[Boltzmann equation in r2SCAN, with Nb's mass set to 180.9] ferroelectric LN, temperature: 300, mass of: Nb, mass: 180.9: average lattice thermal conductivity at room temperature (BTE, r2SCAN) with the atomic mass of one element changed = 4.75 W m-1 K-1, largest principal value of the r2SCAN BTE lattice thermal conductivity tensor at room temperature with the mass of one element artificially altered = 5.73 W m-1 K-1, κ_lat along the lowest-conductivity axis (T = 300 K, BTE, r²SCAN, mass of one atomic species changed) = 4.27 W m-1 K-1, ratio of κ_ph along the most conductive direction to that along the least conductive at room temperature with one element assigned a different mass (Boltzmann transport, r²SCAN meta-GGA) = 1.34, orientationally averaged lattice thermal conductivity κ_l at room temperature with monoisotopic elements and mass substitution on one species (Peierls–Boltzmann equation, r2SCAN) = 4.76 W m-1 K-1, mean fractional linewidth ⟨Γ/ω⟩ at room temperature from the phonon BTE (r2SCAN, one element assigned a different mass) = 3.12 %
[MACE-MPA-0+D3(BJ) (machine-learned potential)] Bi1 Br2 I4 K2 Tl1 (#1) (remark: without LO-TO splitting): highest-frequency Γ mode without LO–TO splitting = 128 cm^-1
[r2SCAN+rVV10] Pd1 S2 Sn1 Te1 (#12): CBM effective mass = 0.31 mₑ
[r2SCAN+rVV10] Ag4IBr2Cl (I-42m): first-neighbor distance r(Ag–Cl) = 2.58 Å, first-neighbor distance r(Ag–Br) = 2.69 Å, first-neighbor distance r(Ag–I) = 2.80 Å
[HSE] molybdenum disulphide (#194), interstitial H (H_i) diffusion, bulk 2H, singly negative: (0 0 1) in-plane migration barrier = 0.47 eV
[r2SCAN+rVV10] C4 S6 (#14): V/N = 19.0 Å³ per atom; vs experiment: volume = 19.62 Å³/atom (293 K, diffraction)
[r²SCAN] sodium copper aluminum phosphide Na2CuAlP2 (#72): energy separation between the two highest valence bands = 0.31 eV
[r2SCAN with hybrid band edges] amorphous Y0.6B0.4O1.29N0.14 on 4H-SiC (remark: a learned potential made the glass): valence-band offset ΔE_v (barrier for holes from the semiconductor into the insulator) = 1.892 eV
[r2SCAN+U+rVV10] monoclinic MnSO3·3H2O: elastic stiffness constant C11 = 74.4 GPa, elastic stiffness constant C12 = 34.7 GPa, elastic stiffness constant C13 = 42.3 GPa, elastic stiffness constant C22 = 62.9 GPa, elastic stiffness constant C23 = 35.4 GPa, elastic stiffness constant C33 = 89.9 GPa
[r2SCAN+U] Ge3 Mn3 O15 Sr4 (#176): DOS at the Fermi level = 0.14 per eV per atom
[r2SCAN+rVV10] I4/mcm Ta2Si(101) on P6/mmm MgB2(0001): W_sep = 4.68 J/m², minimum interfacial distance = 2.09 Å, contact potential difference Φ(film) − Φ(substrate) = -1.67 eV
[r2SCAN+rVV10] Ge2Sb2Se5 (P-3m1): E above hull = 41 meV per atom, cohesive energy (E_coh) = 3.25 eV per atom, crystal density = 5.81 g/cm^3, E_form (SOC) = -0.221 eV per atom
[r2SCAN+rVV10] La2 Si1 Te1 (#194): CIE 1976 lightness = 61, color coordinate a* = 3, CIELAB b* = -9, C* value in CIELAB color space = 10
[r²SCAN] GdScS3 (Pnma), at 600 K: size of cubic forces relative to harmonic forces in per cent for classical thermal motion = 24, four-phonon percentage of the total scattering rate of heat-carrying phonons = 23, tunnelling contribution as a percentage of thermal conductivity = 31
[r²SCAN] Er3CuSnS7 (P63): elastic stiffness constant C11 = 119 GPa, elastic stiffness constant C12 = 44.8 GPa, elastic stiffness constant C13 = 48.9 GPa, elastic stiffness constant C33 = 88.8 GPa, elastic stiffness constant C44 = 31.3 GPa
[r2SCAN+rVV10 with HSE06 band edges] ordered W0.5Mo0.5Se2 (#35), Va_W: no-phonon line energy for hole trapping by the defect in charge state -2 = 0.92 eV, Franck-Condon shift d_FC for capture of a hole by a center of charge -2 = 0.07 eV, emission peak energy for radiative hole capture in charge state -2 = 0.84 eV, luminescence band width at room temperature for capture of a hole by the defect with charge -2 = 0.15 eV